Compound & Symmetry & Case & Functional & Remark & Result & measured \\
\hline
hcp Sc & P6$_{3}$/mmc & - & PBEsol & - & volume per atom 24 Å3/atom & volume = 25.00 Å³/atom (diffraction) \\
La$_{3}$WN$_{5}$ & I4/mcm & - & r2SCAN+rVV10 & - & magnetic moment per atom 0.0 Bohr magnetons per atom & - \\
TaCo$_{2}$Al & P4/mmm & same cell size and shape as TaRu$_{2}$Al & r2SCAN & - & DOS within ~0.2 eV of E$_{F}$ 0.349 states/eV per atom; Fermi velocity averaged over the Fermi surface 4.248 10⁵ m/s; spin polarization near the Fermi level 69.81 %; maximum site-projected spin moment 1.292 Bohr magnetons & unstrained TaCo2Al (Fm-3m): ordered moment = 0.75 μB (for Co) \\
NbW (010) surface & Cmmm & 15.9 Å thick layer & PBEsol & doubtful: it includes the strain energy of another functional's geometry & surface energy σ 3.0 J m⁻² & - \\
VTaCO & P$\bar{6}$m2 & - & PBEsol & - & volume per atom 12 Å3/atom & - \\
rock-salt CsBr & Fm-3m & - & HSE06 & - & computed smallest valence-to-conduction band separation at the same k-point 5.46 eV & CsBr (Pm-3m): band gap = 7.3 eV \\
La$_{2}$CuInO$_{6}$ & P2$_{1}$/c & - & r2SCAN & - & mass per unit volume 7.10 g cm⁻³; E$_{compound}$ − E$_{competing}$ phases 60 meV atom⁻¹; energy of cohesion 5.59 eV atom⁻¹ & - \\
RbLiHfTe$_{3}$ & Pnma & - & r2SCAN & - & magnetic moment per atom 0.0 Bohr magnetons per atom & - \\
LuCoSn & Pnma & - & r2SCAN & - & ΔE$_{f}$ -0.4 eV atom⁻¹ & - \\
AgGaSnS4 & I-4 & - & r2SCAN & - & volume per atom 24 Å3/atom & - \\
half-Heusler HfPtGe & - & ε$_{biax}$ = +2% in the (110) plane & LDA & - & volume per atom 19 Å3/atom & - \\
CdIn4I2Br4 & P4/mnc & - & DD-RSH-CAM with spin-orbit coupling & - & computed lowest direct band-to-band transition energy minus band gap in DD-RSH-CAM 0.00 eV & - \\
ThTe$_{2}$I$_{2}$ & P$\bar{1}$ & - & r2SCAN, averaged at 300 K & - & direction-averaged hole mass 1.93 m0 & - \\
TaO$_{2}$Cl & Cmcm & - & r2SCAN+rVV10 & - & Debye velocity v$_{D}$ 2.27 km/s; maximum sound velocity over all directions 8.12 km/s; speed of the slowest acoustic mode in its slowest direction 1.38 km/s; Z$_{ac}$ (polycrystalline) 28.6 MRayl; κ$_{min}$ (Cahill, 300 K) 0.78 W/m-K & - \\
TiNb$_{2}$MoN$_{4}$ & R3m & - & r2SCAN & - & mass per unit volume 7.81 g cm⁻³; energy of cohesion 6.49 eV atom⁻¹; density of states at the Fermi level 0.48 per eV per atom & - \\
Ba$_{2}$MnBi$_{2}$ & Ibam & - & r2SCAN+rVV10 & - & highest magnetic moment on any atom 4.28 Bohr magnetons; magnetization 0.00 T; energy change from FM to the most stable non-FM ordering -107 meV per magnetic atom & - \\